zirconium tetrachloride (ZrCl₄) in P2/c by r²SCAN+rVV10 → effective hole mass parallel to b 1.8 mₑ, hole effective mass at 32° from the normal to the bc plane 1.9 mₑ, hole eff. mass (32° from c) 40 mₑ
Lu₆MgPt₇ in R-3, (07-72) surface plane by DFT-r2SCAN → E_vac − E_F 3.4 eV
CaAs in P-62m, uniaxial strain ∥ [0001]: +0.5% by DFT-r2SCAN → a-axis lattice constant 7.864 Å, c lattice constant 5.956 Å, density 3.592 g/cm³, average nearest-neighbor distance 2.775 Å, shortest As–X distance (X in the first shell) 2.502 Å, maximum first-shell As–neighbour separation r_max 2.561 Å; vs measured: unstrained CaAs (P-62m): a = 7.858, c = 5.921 Å (diffraction)
Y₅SiTe₅ in C2/m by r²SCAN+rVV10 → Fermi-level density of states 0.22 per eV per atom
Zr4GeC2Sb in P-6m2 by DFT-r2SCAN → bulk elastic modulus 147 GPa
Ca₂LaAu₂ in P4/mbm by DFT-r2SCAN → mean Bader effective charge Q_B of Ca 1.35 e, mean Bader effective charge Q_B of La 0.74 e, mean Bader effective charge Q_B of Au -1.72 e
HfPdAuIn in F-43m by DFT-r2SCAN → bulk elastic modulus 153 GPa
C₁₁H₉F₂NO₂ in P-1 by DFT-HSE06 → calculated min. direct gap 3.54 eV, calculated SOC-corrected band gap 3.48 eV
amorphous Ge40Se52Te8 by r²SCAN+rVV10 (remark: a learned potential made the glass; this method failed its lab check; its conductivities tend to be low) → Allen-Feldman thermal conductivity at 300 K 0.163 W/(m K), thermal diffusivity at 300 K 0.119 mm²/s
cuprite cuprous oxide, nearest-neighbor Cl_O–v_O pair by DFT-HSE06 → total magnetization for charge state q = +1 0 μ_B, total magnetization for charge state q = 0 1 μ_B, total magnetization for charge state q = -1 0 μ_B
ZnNi₉O₁₀ in P-1 by r²SCAN+U → maximum atomic magnetic moment μ_max 1.67 μ_B, saturation magnetic polarisation J_s 0.13 T, lowest energy among non-FM spin configurations, referenced to FM -96 meV per magnetic atom
Y₃InO in P6₃/mmc by DFT-r2SCAN → R(450 nm) 40 %, R(550 nm) 42 %, R(633 nm) 44 %, R(650 nm) 44 %
BaCa₂LaAg₄ in R-3m, point defect La_Ag⁰ (next to 6 Ag, 3 Ba, 4 Ca and 1 La), calculated in a cell of 32 atoms by DFT-HSE06 → average DOS within approximately ±0.4 eV of the Fermi level 0.604 states/eV per atom
InAl₂P₃ in Immm by DFT-PBEsol → frequency of the lowest Γ-point optical mode (negative values denote imaginary frequencies) 82.20 1/cm
CsCl-type barium selenide by WC → electron band mass 0.29 mₑ
C₂₈H₂₈N₄O₂S₂ in P-1 by r²SCAN+rVV10 → mean Bader effective charge Q_B of C 0.18 e, mean Bader effective charge Q_B of H 0.09 e, mean Bader effective charge Q_B of O -1.16 e, mean Bader effective charge Q_B of N -1.33 e, mean Bader effective charge Q_B of S -0.03 e
Pd contact to Cd₂SeTe (110) by DFT-r2SCAN → interfacial energy per unit area (γ_int) 0.05 J/m²
Y2Ga2Al in P4/mbm by DFT-r2SCAN → nearest-neighbour Ga–Ga distance 2.55 Å, d_NN(Ga–Al) 2.75 Å, d_NN(Y–Ga) 2.96 Å
NdN (100)/CuGaS₂ (101) heterostructure, lattice match 2 by r²SCAN+rVV10 with HSE06 band edges (remark: 4f levels left out) → valence-band offset (film minus the substrate) 0.876 eV, conduction-band offset (film minus the substrate) -0.813 eV
CuGe₃ in P6₃/mmc by DFT-r2SCAN → formation energy per atom 0.3 eV per atom
HgIn4P4S in R3m, interstitial H, in the growth that favours it most by r²SCAN+rVV10 with HSE06 band edges → E_form at the VBM (q = +1) 0.39 eV, E_form at the VBM (q = 0) 1.55 eV, E_form at the VBM (q = -1) 3.14 eV
LiMnRhO4 in P3121, element: Li by r²SCAN+U → average binding energy per Li atom 4.54 eV, average voltage for complete lithium deintercalation 4.54 V, volume expansion on Li insertion, relative to the empty host -0.3 %, decomposition energy after full lithium extraction (negative if stable) 176 meV atom⁻¹, largest linear strain after removal of all lithium 0.4 %
NbIrCo₂ in P4/mmm, (110)-plane biaxial strain: -0.8% by DFT-PBEsol → calculated band gap E_g 0.0 eV
barium thiosilicate (Ba₂SiS₄) in Pnma, T/K = 300 by r²SCAN+rVV10 → κ_lat (a axis) 0.55 W/(m K), b-axis lattice thermal conductivity 0.60 W/(m K), lattice thermal conductivity along the c axis 0.44 W/(m K)
ordered BaAl₂Ge₁.₅Si₀.₅ in P-4m2 by DFT-r2SCAN → unscreened Drude plasma frequency ħω_p 5.49 eV, lowest unscreened intraband plasma energy over electric-field directions 1.65 eV, lowest plasmon energy ħω_pl 12.74 eV, solar energy absorption of an opaque layer 41 %, visible light transmittance of a 10 nm film 21 %, width of the hyperbolic frequency range 0.69 eV
La8Zn2Sn in C2/m by DFT-r2SCAN → calculated band gap E_g 0.0 eV
Ti₃Bi in Cmcm by DFT-r2SCAN → mean Bader effective charge Q_B of Ti 0.51 e, mean Bader effective charge Q_B of Bi -1.54 e
La₂Y₂Ru in C2/m by DFT-r2SCAN → formation energy per atom -0.2 eV per atom
Na₃FePd₂O₆ in P-1 by r²SCAN+U → electric field gradient V_zz at Fe 6.37 ×10²¹ V/m², (V_xx − V_yy)/V_zz at the Fe site 0.54
CrGa₂S₄ in P-3m1, (0001)-plane biaxial strain: +1.5% by DFT-HSE06 → magnetic moment 0.6 Bohr magnetons per atom
GaAl4Sb2As3 in I-4m2 by DFT-r2SCAN → C13 48.43 GPa, C33 100.5 GPa, C44 50.11 GPa, ν (Hill average) 0.252, H_V (empirical estimate) 6.007 GPa, aggregate compressional wave velocity V_P 5.315 km/s
ZnRhSi₂ in P4/nmm by DFT-PBEsol → average volume per atom 14 Å³ per atom